Calculated properties

Calculations on SrRhAl₄Si₂ [P4/mmm] with PBEsol yield a lowest optical phonon at the zone centre (negative if imaginary) of 98.72 cm⁻¹, a mean linear thermal expansion coefficient at 300 K of 10.68 10⁻⁶/K, a mean Grüneisen parameter at 300 K of 1.476, a heat capacity at constant pressure at 300 K of 181.92 J/(mol K) and an entropy at 298.15 K of 207.68 J/(mol K).
Calculations on ScNiAs [F4̄3m] with r2SCAN yield a lowest optical phonon at the zone centre (negative if imaginary) of 208.5 cm⁻¹, a mean linear thermal expansion coefficient at 300 K of 10.12 10⁻⁶/K, a mean Grüneisen parameter at 300 K of 1.639, a heat capacity at constant pressure at 300 K of 69.93 J/(mol K) and an entropy at 298.15 K of 83.82 J/(mol K).
With PBEsol, we obtain for Rb₂HgSnTe₄ [I4̄2m] a lowest optical phonon at the zone centre (negative if imaginary) of 26.86 cm⁻¹, a mean linear thermal expansion coefficient at 300 K of 28.61 10⁻⁶/K, a thermal expansion coefficient across the c axis at 300 K of 32.73 10⁻⁶/K, a thermal expansion coefficient along the c axis at 300 K of 20.37 10⁻⁶/K, a mean Grüneisen parameter at 300 K of 1.288 and a heat capacity at constant pressure at 300 K of 202.72 J/(mol K).
With PBEsol, we obtain for Mg₃NF₃ [Pm3̄m] a lowest optical phonon at the zone centre (negative if imaginary) of 191.8 cm⁻¹, a mean linear thermal expansion coefficient at 300 K of 13.01 10⁻⁶/K, a mean Grüneisen parameter at 300 K of 1.446, a heat capacity at constant pressure at 300 K of 142.52 J/(mol K) and an entropy at 298.15 K of 129.36 J/(mol K).
With r2SCAN, we obtain for SnSiS₂Se₂ [C2] a lowest optical phonon at the zone centre (negative if imaginary) of 56.33 cm⁻¹, a mean linear thermal expansion coefficient at 300 K of 11.98 10⁻⁶/K, a mean Grüneisen parameter at 300 K of 0.492, a heat capacity at constant pressure at 300 K of 133.98 J/(mol K) and an entropy at 298.15 K of 196.86 J/(mol K).
With PET-OMAD-S (machine-learned potential), we obtain for cubic perovskite cesium magnesium chloride (CsMgCl3) a lowest optical phonon at the zone centre (negative if imaginary) of 78.88 cm⁻¹, a mean linear thermal expansion coefficient at 300 K of 26.47 10⁻⁶/K, a mean Grüneisen parameter at 300 K of 1.776, a heat capacity at constant pressure at 300 K of 124.05 J/(mol K) and an entropy at 298.15 K of 194.55 J/(mol K).
Calculations on SrBe₂N₂ [I4/mcm] with PBEsol yield a lowest optical phonon at the zone centre (negative if imaginary) of 120.8 cm⁻¹, a mean linear thermal expansion coefficient at 300 K of 9.991 10⁻⁶/K, a thermal expansion coefficient along the c axis at 300 K of 27.15 10⁻⁶/K, a mean Grüneisen parameter at 300 K of 1.265, a heat capacity at constant pressure at 300 K of 79.85 J/(mol K) and an entropy at 298.15 K of 76.20 J/(mol K).
With PBEsol, we obtain for NbVW2 [Fm-3m] a lowest optical phonon at the zone centre (negative if imaginary) of 156.6 cm⁻¹, a mean linear thermal expansion coefficient at 300 K of 5.711 10⁻⁶/K, a mean Grüneisen parameter at 300 K of 1.709, a heat capacity at constant pressure at 300 K of 95.44 J/(mol K) and an entropy at 298.15 K of 121.48 J/(mol K).
With PBEsol, we obtain for Ta3W5 [Im-3m] a lowest optical phonon at the zone centre (negative if imaginary) of 142.2 cm⁻¹, a mean linear thermal expansion coefficient at 300 K of 4.979 10⁻⁶/K, a mean Grüneisen parameter at 300 K of 1.710, a heat capacity at constant pressure at 300 K of 194.08 J/(mol K) and an entropy at 298.15 K of 268.72 J/(mol K).
With PBEsol, we obtain for GaAl₅Sb₆ [Pmm2] a lowest optical phonon at the zone centre (negative if imaginary) of 45.08 cm⁻¹, a mean linear thermal expansion coefficient at 300 K of 3.823 10⁻⁶/K, a mean Grüneisen parameter at 300 K of 0.471, a heat capacity at constant pressure at 300 K of 275.8 J/(mol K) and an entropy at 298.15 K of 414.8 J/(mol K).
With PBEsol, we obtain for Nowotny–Juza LiCdP a lowest optical phonon at the zone centre (negative if imaginary) of 211.8 cm⁻¹, a mean linear thermal expansion coefficient at 300 K of 15.11 10⁻⁶/K, a mean Grüneisen parameter at 300 K of 1.347, a heat capacity at constant pressure at 300 K of 68.88 J/(mol K) and an entropy at 298.15 K of 88.05 J/(mol K).
Calculations on CuNiP [F-43m] with r2SCAN yield a lowest optical phonon at the zone centre (negative if imaginary) of 190.1 cm⁻¹, a mean linear thermal expansion coefficient at 300 K of 12.96 10⁻⁶/K, a mean Grüneisen parameter at 300 K of 2.051, a heat capacity at constant pressure at 300 K of 70.95 J/(mol K) and an entropy at 298.15 K of 87.93 J/(mol K).
Calculations on magnesite (magnesium carbonate) (MgCO3) [R3̄c] (under an applied pressure of 15 GPa) with r2SCAN yield a lowest optical phonon at the zone centre (negative if imaginary) of 236.0 cm⁻¹, a mean linear thermal expansion coefficient at 300 K of 5.886 10⁻⁶/K, a mean Grüneisen parameter at 300 K of 1.161, a heat capacity at constant pressure at 300 K of 70.10 J/(mol K) and an entropy at 298.15 K of 53.60 J/(mol K). Measurements on MgCO3 (R-3c) at ambient pressure find a heat capacity of 75.52 J/(mol K) (298 K). Measurements on MgCO3 (calcite type, R-3c) at ambient pressure find a linear thermal expansion coefficient of 11 10⁻⁶/K (mean, one-third of volume expansion). Measurements on MgCO3 (magnesite, R-3c) at ambient pressure find a Grüneisen parameter of 1.4 (macroscopic thermodynamic value) and a standard entropy of 65.7 J/(mol K) (298.15 K).
With PBEsol, we obtain for GaAlSb₂ [I4̄2d] a lowest optical phonon at the zone centre (negative if imaginary) of 55.22 cm⁻¹ and a heat capacity at constant pressure at 300 K of 93.36 J/(mol K).
Calculations on T2-MgAl₂C₂ with PBEsol yield a lowest optical phonon at the zone centre (negative if imaginary) of 220.7 cm⁻¹, a mean linear thermal expansion coefficient at 300 K of 9.194 10⁻⁶/K, a thermal expansion coefficient across the c axis at 300 K of 5.322 10⁻⁶/K, a thermal expansion coefficient along the c axis at 300 K of 16.94 10⁻⁶/K, a mean Grüneisen parameter at 300 K of 1.455 and a heat capacity at constant pressure at 300 K of 89.00 J/(mol K).
Calculations on aluminum tantalate (AlTaO4) [P2/c] with PBEsol yield a lowest optical phonon at the zone centre (negative if imaginary) of 121.4 cm⁻¹, a mean linear thermal expansion coefficient at 300 K of 4.069 10⁻⁶/K, a mean Grüneisen parameter at 300 K of 0.906, a heat capacity at constant pressure at 300 K of 106.02 J/(mol K) and an entropy at 298.15 K of 90.06 J/(mol K). As measured, AlTaO4 (C2/m) has a heat capacity of 97.08 J/(mol K) (polycrystal, 273 K, DSC).